Computed values

1. MgNiIrZn in F-43m: r²SCAN mean Bader charge (Mg) 1.60 e, mean Bader charge (Ni) -0.33 e, mean Bader charge (Ir) -1.59 e, mean Bader charge (Zn) 0.32 e
2. BaCuTe2O7 in Ama2: r²SCAN thermal expansion at 300 K (a) 5.3 ppm/K, thermal expansion at 300 K (b) 15.4 ppm/K, thermal expansion at 300 K (c) 9.1 ppm/K
3. Fe3Co3Ga2 in Pmmm: r²SCAN states at the Fermi level per eV per atom of its element (Fe 3d) 0.33, states at the Fermi level per eV per atom of its element (Co 3d) 0.36, states at the Fermi level per eV per atom of its element (Ga 4s) 0.046, states at the Fermi level per eV per atom of its element (Ga 4p) 0.18
4. rock-salt YN: PET-MAD (a learned potential that was trained on r2SCAN), at its own relaxed structure and not DFT's formation energy -2.0 eV per atom [expt.: formation enthalpy -71.5 kcal/mol (fcc, 298 K)]
5. SrPtSb in P63/mmc: r2SCAN+rVV10 states at Fermi level with spin-orbit coupling 0.79 per eV per atom
6. Lu5Bi3S12 in Pm, (20-1) face: band alignment in G0W0 (on r2SCAN's bands) surface ionisation energy by G0W0 at the most stable face 6.63 eV, surface electron affinity by G0W0 3.78 eV
7. Sn3InN in Pm-3m: HSE formation energy 0.6 eV per atom
8. Ca2InN in Cmcm: r²SCAN plasma frequency 2.77 eV, rms Fermi velocity 4.63 ×10⁵ m/s, resistivity times mean free path 33.3 ×10⁻¹⁶ Ω m², lowest plasma frequency 0.54 eV, highest plasma frequency 3.89 eV, resistivity times mean free path along best axis 17.2 ×10⁻¹⁶ Ω m²
9. Sr2PdSb3 in Pmm2: r2SCAN+rVV10 formation energy -0.8 eV per atom
10. Pr2Cu2Cd in C2/m: r²SCAN states at the Fermi level per eV per atom of its element (Pr 5d) 1.37, states at the Fermi level per eV per atom of its element (Cu 3d) 0.067, states at the Fermi level per eV per atom of its element (Cd 4d) 0.014
11. Sc2Pd in P-62m: r²SCAN formation energy -0.6 eV per atom
12. PbFCl-type ZrOS: DFT-LDA volume 13 Å³ per atom [expt.: ZrOS (P213): volume 15.40 Å³/atom (diffraction)]
13. TeP2O6F2 in P-3: SevenNet-0+D3(BJ) (machine-learned potential) lowest optical phonon at the zone centre (negative if imaginary) -74.44 cm⁻¹
14. LaIr2Zn2B in P4/mmm: r²SCAN bulk modulus 155 GPa
15. MgHg4Te5 in I-4m2, (1110) face, top layer MgHg4Te5, then MgHg4Te5, from the bulk band edges: HSE surface electron affinity 4.9 eV
16. Pb5CdSeTe5 in P3m1: r²SCAN mean electron effective mass 0.16 electron masses